Calculated properties

* PtNi (Pmmn): PBEsol+DMFT electronic heat capacity coefficient 17.950 mJ/(mol K²); vs expt.: Pt0.5Ni0.5 (alloy, disordered fcc, Fm-3m): Sommerfeld coefficient = 12.81 mJ/(mol K²) (polycrystal, disordered, low-temperature specific heat)
* Heusler TiCo₂Al: PBEsol+DMFT electronic heat capacity coefficient 18.408 mJ/(mol K²)
* NbNiPt (C2/c): PBEsol+DMFT electronic heat capacity coefficient 6.369 mJ/(mol K²)
* Ti₃N (R3̄c): PBEsol+DMFT electronic heat capacity coefficient 9.744 mJ/(mol K²)
* TiPt3CuAg (Pm): PBEsol+DMFT electronic heat capacity coefficient 6.450 mJ/(mol K²)
* Sc₃RuAl₃Sn₂ (P6̄2m), (101̄0) facet, 6.0 Å film: PBEsol+DMFT electronic heat capacity coefficient 17.289 mJ/(mol K²)
* LaFeC (P4/nmm): PBEsol+DMFT electronic heat capacity coefficient 10.137 mJ/(mol K²)
* spinel Co₃Se₄ (Fd3̄m): PBEsol+DMFT electronic heat capacity coefficient 17.927 mJ/(mol K²)
* Sc2FeAg (P4/mmm), (110) surface, 4.4 Å film: PBEsol+DMFT electronic heat capacity coefficient 25.208 mJ/(mol K²)
* Fe3GaSi2 (P6/mmm), +1.6% biaxial strain in the (0001) plane, other dimensions held: PBEsol+DMFT electronic heat capacity coefficient 103.38 mJ/(mol K²)
* SrNi2P2 (I4/mmm), -1.2% biaxial strain in the (110) plane: PBEsol+DMFT electronic heat capacity coefficient 7.900 mJ/(mol K²)
* LaCoAs₂ (P4/nmm): PBEsol+DMFT electronic heat capacity coefficient 9.704 mJ/(mol K²)
* Y₃RhGa₃Si₂ (P6̄2m): PBEsol+DMFT electronic heat capacity coefficient 5.238 mJ/(mol K²)
* Zr3Ti2Ag (P4/mmm): PBEsol+DMFT electronic heat capacity coefficient 20.820 mJ/(mol K²)
* NbIr₈ (I4/mmm): PBEsol+DMFT electronic heat capacity coefficient 17.883 mJ/(mol K²)
* SrMnGa₃ (Pm3̄m): PBEsol+DMFT electronic heat capacity coefficient 3.265 mJ/(mol K²)
* RuCo₂Ni₂ (C2/m), (100) facet, 7.2 Å film: PBEsol+DMFT electronic heat capacity coefficient 50.40 mJ/(mol K²)
* MgRh₂In (Fm3̄m): PBEsol+DMFT electronic heat capacity coefficient 3.628 mJ/(mol K²)
* VTeSe₄ (P1̄): PBEsol+DMFT electronic heat capacity coefficient 8.238 mJ/(mol K²)
* TaNb₂S₃Se₃ (P3m1): PBEsol+DMFT electronic heat capacity coefficient 15.156 mJ/(mol K²)
* TiNbVSn (F4̄3m), (110) facet, 4.5 Å film: PBEsol+DMFT electronic heat capacity coefficient 17.316 mJ/(mol K²)
* Ni4AgSb (C2/m): PBEsol+DMFT electronic heat capacity coefficient 19.272 mJ/(mol K²)
* Cu3Au-type Ni₃Sn, -0.8% uniaxial strain along [001]: PBEsol+DMFT electronic heat capacity coefficient 8.716 mJ/(mol K²); vs expt.: Ni3Sn (P63/mmc): Sommerfeld coefficient = 9 mJ/(mol K²) (from the heat capacity, on a polycrystal)
* CuClI (P1̄), (100) facet, 12.1 Å film: PBEsol+DMFT electronic heat capacity coefficient 4.560 mJ/(mol K²)
* Fe₃Al₂Ge (P3̄m1), on the lattice of Fe3Al2Si: PBEsol+DMFT electronic heat capacity coefficient 22.164 mJ/(mol K²)
* Ca₂NiAuIn₄ (Amm2): PBEsol+DMFT electronic heat capacity coefficient 7.624 mJ/(mol K²)
* Ti2GaB6 (R-3m): PBEsol+DMFT electronic heat capacity coefficient 4.617 mJ/(mol K²)
* RhAl₆Ge₂ (P6̄2m): PBEsol+DMFT electronic heat capacity coefficient 4.086 mJ/(mol K²)
* ZrVCu₂Ga₄ (P4mm): PBEsol+DMFT electronic heat capacity coefficient 14.096 mJ/(mol K²)
* Zr3TiN2 (Amm2): PBEsol+DMFT electronic heat capacity coefficient 8.208 mJ/(mol K²)
* Hf₂ZrNi₄Si₄ (Immm): PBEsol+DMFT electronic heat capacity coefficient 5.06 mJ/(mol K²)
* Mo2O3 (R-3c), +1.5% uniaxial strain along [11-20], other dimensions held: PBEsol+DMFT electronic heat capacity coefficient 1.185 mJ/(mol K²)